Computed values

| crystal | symmetry | system | observed | functional | result |
|---|---|---|---|---|---|
| BiTeO4 | P1 | I substituting for Te (3-fold site), 1 in 8 | - | DFT (r2SCAN) | lattice constant a 5.623 Å; lattice constant b 7.016 Å; lattice constant c 10.05 Å; mean distance from the doped site to its 3 nearest neighbours 1.914 Å; change in volume per atom 1.111 % |
| In$_2$Au$_2$Sb | P3m1, #156 | - | - | DFT (r2SCAN) | lattice constant a 4.469 Å; lattice constant c 7.089 Å; density 10.09 g/cm³; mean distance to the nearest neighbour 2.835 Å |
| Ag2Nb(S2)(P2S6) | Pnma | - | a = 12.219, b = 26.372, c = 6.752 Å (diffraction, on the paper's own axes) | AM05 | lattice constant a 12.293 Å; lattice constant b 26.273 Å; lattice constant c 6.817 Å |
| h-yttrium indium oxide | - | - | a = 6.273, c = 12.256 Å (powder X-ray diffraction) | DFT (PBEsol) | lattice constant a 6.270 Å; lattice constant c 12.221 Å |
| Ti$_3$HfY$_4$O$_{14}$ | R$\bar{3}$m, #166 | - | - | DFT (r2SCAN) | lattice constant a 7.202 Å; lattice constant c 17.66 Å; density 5.662 g/cm³; mean distance to the nearest neighbour 2.031 Å |
| SnGaPd$_2$Sr | P4/nmm, #129 | - | - | DFT (r2SCAN) | lattice constant a 4.660 Å; lattice constant c 10.04 Å; density 7.452 g/cm³; mean distance to the nearest neighbour 2.772 Å; shortest distance between two atoms 2.543 Å |
| Zn2SiO4 | R-3 | - | a = 13.96, c = 9.35 Å (S1_3 type) | AM05 | lattice constant a 13.991 Å; lattice constant c 9.302 Å |
| gallium(II) sulfide (GaS) | R$\bar{3}$m, #166 | antimony-on-sulfur substitution (Sb$_\text{S}$), sublattice concentration 1/26 | - | r2SCAN+D3(BJ) | lattice constant a 3.619 Å; lattice constant c 23.12 Å; mean distance from the doped site to its 3 nearest neighbours 2.555 Å; change in volume per atom 1.254 % |
| InNi$_6$V | P4/mmm, #123 | - | - | DFT (r2SCAN) | lattice constant a 3.610 Å; lattice constant c 7.177 Å |
| B$_4$CO$_4$ | I$\bar{4}$, #82 | at 10 gigapascals | - | DFT (r2SCAN) | lattice constant a 5.644 Å; lattice constant c 3.647 Å; density 3.409 g/cm³; mean distance to the nearest neighbour 1.492 Å; shortest distance from B to its first shell of neighbours 1.485 Å; longest distance from B to its first shell of neighbours 1.546 Å |
| PtHg | P4/mmm | - | a = 2.971, c = 3.825 Å (diffraction) | r2SCAN+rVV10 | lattice constant a 2.985 Å; lattice constant c 3.886 Å |
| Mg$_2$BaN$_2$ | P$\bar{3}$m1, #164 | at 3 gigapascals | - | DFT (r2SCAN) | lattice constant a 3.632 Å; lattice constant c 6.647 Å; density 4.677 g/cm³; mean distance to the nearest neighbour 2.308 Å; shortest distance from Mg to its first shell of neighbours 2.168 Å; longest distance from Mg to its first shell of neighbours 2.185 Å |
| Ga$_2$CuRh$_4$Y | P4/mmm, #123 | - | - | DFT (r2SCAN) | lattice constant a 4.344 Å; lattice constant c 6.232 Å |
| Tl2TeI6 | P21/c | - | a = 7.765, b = 8.174, c = 13.756 Å (X-ray powder diffraction, on the paper's own axes) | DFT (PBEsol) | lattice constant a 7.602 Å; lattice constant b 8.379 Å; lattice constant c 13.304 Å; cell angle β 124.12 degrees |
| Ga$_2$Ru$_3$B$_2$ | Cmmm, #65 | under uniaxial strain of +3.6% in the [001] direction | - | DFT (r2SCAN) | lattice constant a 3.012 Å; lattice constant b 17.54 Å; lattice constant c 3.020 Å; density 9.664 g/cm³; mean distance to the nearest neighbour 2.238 Å; shortest distance from Ru to its first shell of neighbours 2.276 Å |
| Zr2Ag | I4/mmm | - | a = 3.253 Å (C11b) | MS2 | lattice constant a 3.261 Å; lattice constant c 11.871 Å |